DFT results

Within r2SCAN, AgCdLiS₄Si (No. 82) (remark: without LO-TO splitting) is found to have an ω_max(Γ) of 515 cm-1. RuGa2 (Fddd) (+2% biaxial strain in the (100) plane) was studied in r2SCAN (remark: without LO-TO splitting), where its ω_max(Γ) equals 273 cm-1. Within r2SCAN, CuErPbSe₃ (No. 62) (remark: without LO-TO splitting) is found to have an ω_max(Γ) of 203 cm-1. Co3Rh (Pm-3m) (on the lattice of Ir3Rh) was studied in r2SCAN (remark: without LO-TO splitting), where its ω_max(Γ) equals 165 cm-1. S₂Zr (No. 166) was studied in r2SCAN+rVV10 (remark: without LO-TO splitting), where its ω_max(Γ) equals 325 cm-1. Experiment gives S2Zr (1T trigonal, P-3m1) a highest zone-centre phonon of 334 cm⁻¹ (300 K, micro-Raman spectroscopy). C₁₄H₁₈Br₂At₂N₂ (No. 2) was studied in PBEsol (remark: without LO-TO splitting), where its ω_max(Γ) equals 3101 cm-1. Within GAM, Al₄As₃Bi (No. 215) (remark: without LO-TO splitting) is found to have an ω_max(Γ) of 363 cm-1. AsBiCa₂O₆ (No. 36) was studied in r2SCAN (remark: without LO-TO splitting), where its ω_max(Γ) equals 826 cm-1. Within r2SCAN+rVV10, Cs2MoO2S2 (P21/c) (remark: without LO-TO splitting) is found to have an ω_max(Γ) of 901 cm-1. Within optPBE-vdW, ordered W₀.₅Mo₀.₅Al (No. 47) (remark: without LO-TO splitting) is found to have an ω_max(Γ) of 364 cm-1. As₂BaGeO₈ (No. 12) ((001)-plane biaxial strain: -1%) was studied in r2SCAN (remark: without LO-TO splitting), where its ω_max(Γ) equals 941 cm-1. Ca₃N₂OZn (No. 123) was studied in r2SCAN (remark: without LO-TO splitting), where its ω_max(Γ) equals 698 cm-1.